## CaCuRhO4 [Imma]
r2SCAN meta-GGA results
net magnetization: 0.0 Bohr magnetons per atom

## ZnGaAl [I4mm]
r2SCAN meta-GGA results
modulus of the gallium nuclear quadrupole coupling e²Qq/h: 5.00 MHz
highest Ga NQR frequency: 2.50 MHz
main component Vzz of the EFG tensor at Al: 0.52 ×10²¹ V/m²
ηQ(Al): 0.00
modulus of the aluminum nuclear quadrupole coupling e²Qq/h: 1.85 MHz
highest Al NQR frequency: 0.556 MHz

## stibnite Sb2S3 [Pnma]
r²SCAN+rVV10 results
frequency of the highest phonon mode: 345 cm⁻¹
highest Γ-point LO phonon wavenumber: 345 cm⁻¹
centroid of the phonon DOS: 170 cm⁻¹
Debye temperature from the mean phonon frequency: 326 K
width of the widest forbidden frequency range between phonon bands: 0 cm⁻¹
zero-point vibrational energy: 31.6 meV atom⁻¹
measured: Debye temperature = 310 K (orthorhombic)

## cubic BAs, complex of an As vacancy defect and the H interstitial (Vac_As–H_i)
r2SCAN meta-GGA results
remark: v_As–H_i(0) can rearrange into a lower defect; v_As–H_i can rearrange into a lower defect; v_As(0) can rearrange into a lower defect
pair binding energy for (Vac_As-H_i)^{0} formed from Vac_As^{0} + H_i^{0} (positive = bound): 3.66 eV

## Fm-3m AgBr(110) on Pmc21 AlInN2(100) [wurtzite (11-20)]
r²SCAN+rVV10 with HSE06 band edges results
barrier height for holes going from AgBr to AlInN2: 0.18 eV
barrier height for electrons going from AlInN2 to AgBr: -0.39 eV

## SrPd2GaAl [P4/nmm]
r2SCAN meta-GGA results
shear modulus: 23.3 GPa
E: 64.1 GPa
Poisson ratio (ν): 0.38
ρ_calc: 6.59 g/cm³
bulk modulus B: 85.9 GPa
universal anisotropy: 1.1

## PdCd [Pm-3m]
DFT-LDA results
average volume per atom: 16 A^3/atom
measured: PdCd (P4/mmm): volume = 16.64 Å³/atom (diffraction)

## AuCu3-type ScPd3
r2SCAN meta-GGA results
ρ(300 K): 11 uOhm cm

## CoAlCrBSe6 [P-1]
r²SCAN+rVV10 results
E_f: -0.5 eV atom⁻¹

## SrBrCl [F-43m]
r2SCAN meta-GGA results
bulk modulus B: 34 GPa

## SnMgSeTe [P63mc]
rVV10 results
E_f: -0.6 eV atom⁻¹

## CdBr2, sheet
r2SCAN meta-GGA results
theoretical bandgap: 3.9 eV

## C3H7N2O4PS [P21/c]
r²SCAN+rVV10 shifted to the HSE06 gap results
photon energy at which the direct absorption coefficient reaches 1 μm⁻¹: 4.76 eV
theoretical energy difference ΔE (absorption onset minus band gap): 0.00 eV
photon energy at which the direct absorption coefficient reaches 10 μm⁻¹: 4.81 eV
α_direct at λ = 589 nm: 0.00 per μm
theoretical maximum power conversion efficiency of a 0.5 μm thick solar cell from direct absorption: 0.0 %

## Mn2Co3Si [Cmmm]
r2SCAN meta-GGA results
remark: without LO-TO splitting
highest phonon wavenumber at q = 0 (without LO–TO splitting): 362 cm⁻¹

## C12H10Cd2N16 [P-1]
r²SCAN+rVV10 results
mh* (DOS): 7.5 m0
effective density of states at the valence band edge at room temperature: 5.2e+20 cm^-3
energy spacing of the two uppermost valence bands: 0.10 eV

## ZrIr2Si2 [I4/mmm]
MS1 results
E_f: -0.9 eV atom⁻¹